Ca3Fe2Si3O12 (Ia-3d)
functional: DFT-PBEsol
aggregate shear modulus: 79.4 GPa
E (polycrystalline average): 202 GPa
Poisson's ratio (polycrystalline average): 0.271
second-order elastic constant C11: 262 GPa
second-order elastic constant C12: 89.0 GPa
second-order elastic constant C13: 89.0 GPa
expt.: shear modulus = 90 GPa (andradite garnet), C11 = 289 GPa (andradite, garnet, single crystal, 298 K, 96 mol% andradite), C12 = 92 GPa (andradite, garnet, single crystal, 298 K, 96 mol% andradite)

ZrW₄Mo₅ (P4/mmm, tetragonal)
functional: DFT-r2SCAN
bulk modulus K: 255 GPa

SrFe₂SiO₅ (Cc, monoclinic)
functional: r2SCAN+U
remark: the magnetic order is undecided
site magnetic moment (max.): 3.53 μ_B
magnetization: 0.00 T
energy of the lowest non-ferromagnetic order relative to the ferromagnetic state: -34 meV per magnetic atom

GdWO4Br (P-1), at 300 K
functional: DFT-r2SCAN
heat capacity at constant volume (Cv): 1.81 MJ/(m³ K)

D019 Ti3In (P63/mmc), In 3d core level, reference: indium, in space group 139
functional: DFT-r2SCAN
binding energy with respect to EF: 443.02 eV
ΔBE: -0.88 eV
initial-state contribution to the core-level shift: -0.81 eV
final-state contribution to the core-level shift: -0.06 eV

Ag2W2O7 (P-1), W vacancy, site 2i at 0.23 0.25 0.72
functional: r2SCAN with HSE06 band edges
number of unpaired electrons in the 0 charge state: 0.00
number of unpaired electrons in the -1 charge state: 1
number of unpaired electrons in the -2 charge state: 2
number of unpaired electrons in the -3 charge state: 1
number of unpaired electrons in the -5 charge state: 1

In₂TaNb₂S₆ (R32, rhombohedral)
functional: r2SCAN+rVV10
remark: metallic, and in good metals electrons carry most of the heat
B/G: 1.26
longitudinal speed of sound: 3.76 km/s
shear wave velocity: 2.33 km/s
vm: 2.57 km/s
Debye temperature: 275 K
κph,min: 0.60 W m-1 K-1

ZrRhAu₂ (I4̄m2, tetragonal)
functional: DFT-r2SCAN
nearest-neighbour Rh–Au distance: 2.88 Å
nearest-neighbour Zr–Au distance: 2.88 Å

Mn2CrAl (Fm-3m)
functional: DFT-r2SCAN
magnetization: 0.88 T
degree of spin polarisation at the Fermi energy: -25 %

WMo₃S₈ (P6̄m2, hexagonal), +2.25% shear, axes [11̄00] and [0001]
functional: HLE17
calculated band gap Eg: 0.91 eV

CuNi₃O₆ (Cmmm, orthorhombic)
functional: r2SCAN, with independent particles
thin-film extinction coefficient (k) at λ = 248 nm: 1.71
refractive index n of the film at 248 nm: 1.58

BiInS (C2/m, monoclinic), free carriers (electrons)
functional: r2SCAN with spin–orbit coupling
remark: The undoped crystal's own electrons and holes change the coefficient by 10 μV/K or more up to 10¹⁸ per cm³ at 600 K and up to 10¹⁹ at 900 K, and the second set's often at heavier doping and lower temperature too. Those values hang on the gap, and on giving electrons and holes the same relaxation time. r2SCAN usually makes a gap too narrow. HSE06 gives these bands a gap of 0.41 eV
(S²σ/τ)_max at T = 300 K: 4.0 ×10¹⁰ W/(m K² s)
(S²σ/τ)_max at T = 600 K: 17 ×10¹⁰ W/(m K² s)
(S²σ/τ)_max at T = 900 K: 35 ×10¹⁰ W/(m K² s)

BaAu₂Ga (Pmmn, orthorhombic)
functional: DFT-r2SCAN
ħω_p: 4.23 eV
rms Fermi velocity ⟨v_F²⟩^(1/2): 6.62 ×10⁵ m/s
resistivity–mean free path product (ρλ): 20.2 ×10⁻¹⁶ Ω m²
smallest principal plasma frequency: 1.34 eV
Drude plasma energy (maximum over directions): 5.29 eV
figure of merit ρλ along the optimal transport axis: 13.4 ×10⁻¹⁶ Ω m²

CaBi₆V₄O₂₀ (P1̄, triclinic), antisite bismuth on the calcium sublattice
functional: r2SCAN with HSE06 band edges
remark: further charges may be stable
0–0 transition energy for hole capture starting from charge state 0: 3.02 eV
Franck–Condon shift for hole capture at charge 0: 1.01 eV
mean phonon energy Eph for capture of a hole by the 0 charge state: 65 meV
classical barrier height Eb for nonradiative h⁺ capture at q = 0: 1.01 eV
peak photon energy emitted if hole capture by the 0 charge state is radiative: 2.01 eV
emission bandwidth at 300 K for hole capture by a center of charge 0: 0.65 eV

Au₆Zn₅Al (C2/m, monoclinic)
functional: DFT-r2SCAN
absorption cross section per particle volume (C_abs/V) for a small sphere immersed in water, 400 to 700 nm: 12 μm²/μm³
absorption cross section per particle volume (C_abs/V) for a small sphere immersed in water, 700 to 1350 nm: 2.8 μm²/μm³

Pt₅Cu₃ (Cmmm, orthorhombic)
functional: DFT-r2SCAN
N(EF): 0.76 per eV per atom

Be2ZnCd2SSe4 (Cm), P1 order with 50% unlike pairs
functional: DFT-HSE06
E_f: -0.80 eV per atom

TiVSi (Pnma, orthorhombic)
functional: DFT-r2SCAN
remark: metallic, and in good metals electrons carry most of the heat
B/G: 1.70
longitudinal speed of sound: 7.91 km/s
shear wave velocity: 4.54 km/s
vm: 5.04 km/s
Debye temperature: 619 K
κph,min: 1.6 W m-1 K-1

Rb2Zn5Sb4 (Cmcm)
functional: r2SCAN+rVV10
CIE L*: 72
a*: 2
b* value: -6
chroma (C*ab): 6

La2NiAlO6 (C2/m)
functional: r2SCAN+U
mass per unit volume: 6.80 g/cm^3

KNbO3 (Pm-3m)
functional: DFT-r2SCAN
E_f: -2.78 eV per atom
expt.: KNbO3 (orthorhombic perovskite, Amm2): formation enthalpy = -1336 kJ/mol (powder, 298 K, oxide melt solution calorimetry with thermochemical cycle)

Sr4P2BrCl (P2/m)
functional: r2SCAN+rVV10
linear pressure coefficient of Eg: -91.1 meV/GPa
calculated band gap volume deformation potential: 3.14 eV
calculated change in the smallest direct energy gap per unit volumetric strain: 3.14 eV
bulk modulus: 34.5 GPa

film of GaS (0001) on CsN₃ (112)
functional: r2SCAN+rVV10 with HSE06 band edges
valence-band offset (GaS minus CsN₃): -0.36 eV
conduction-band offset (GaS minus CsN₃): -3.48 eV

pyrite iron disulfide (Pa3̄, cubic)
functional: HSEsol
calculated smallest direct band-gap energy Eg,dir: 2.45 eV

HfTa₂Mo (P4/mmm, tetragonal)
functional: DFT-r2SCAN
Hf 5d orbital occupancy per atom: 3.1
occupied Hf 5d band center relative to the Fermi level: -1.60 eV
Ta 5d orbital occupancy per atom: 3.9
occupied Ta 5d band center relative to the Fermi level: -1.87 eV
Mo 4d orbital occupancy per atom: 5.4
occupied Mo 4d band center relative to the Fermi level: -2.10 eV

Sc2Fe3Si5 (P4/mnc)
functional: DFT-r2SCAN
calculated band gap Eg: 0.00 eV
expt.: band gap = 0 eV (tP40 (Fe3Sc2Si5 type), a metal, no gap)

Fe(SO₄)₂ (C2/m, monoclinic)
functional: r2SCAN+U+rVV10
effective mass of electrons: 5.10 m_e

K₂LiGaF₆ (Fm3̄m, cubic)
functional: r2SCAN with spin–orbit coupling
valence-band spin-orbit splitting ΔSO: 0.033 eV
spin splitting ΔEVB: 0.00 meV
spin-splitting coefficient αVB: 0.00 eV Å
spin-splitting energy ΔE (CB): 0.00 meV
CB spin-splitting coefficient α: 0.00 eV Å

LaZnFeTiO₆ (Pc, monoclinic)
functional: r2SCAN+U shifted to the HSE06 gap
RI at 589 nm (20° from the c axis): 2.17
index of refraction at 16° to the a-axis for a wavelength of 589 nm: 2.22
refractive index n along [010] at λ = 589 nm: 2.23

CdMg₃Te₄ (R3m, rhombohedral)
functional: DFT-r2SCAN
softest optical mode frequency at q = 0 (negative if unstable): 27.29 cm^-1
ε∞ (isotropic average): 5.493
isotropically averaged refractive index n(λ → ∞): 2.344
double refraction (ne − no): -0.022

CaSc₂Ru (P4/mmm, tetragonal)
functional: DFT-r2SCAN
worst-axis ρ0λ: 27.3 ×10⁻¹⁶ Ω m²

PdGeSeS₂ (C2/m, monoclinic), free carriers (electrons)
functional: r2SCAN with spin–orbit coupling
(S²σ/τ)_max at T = 300 K: 8.4 ×10¹⁰ W/(m K² s)
(S²σ/τ)_max at T = 600 K: 30 ×10¹⁰ W/(m K² s)
(S²σ/τ)_max at T = 900 K: 50 ×10¹⁰ W/(m K² s)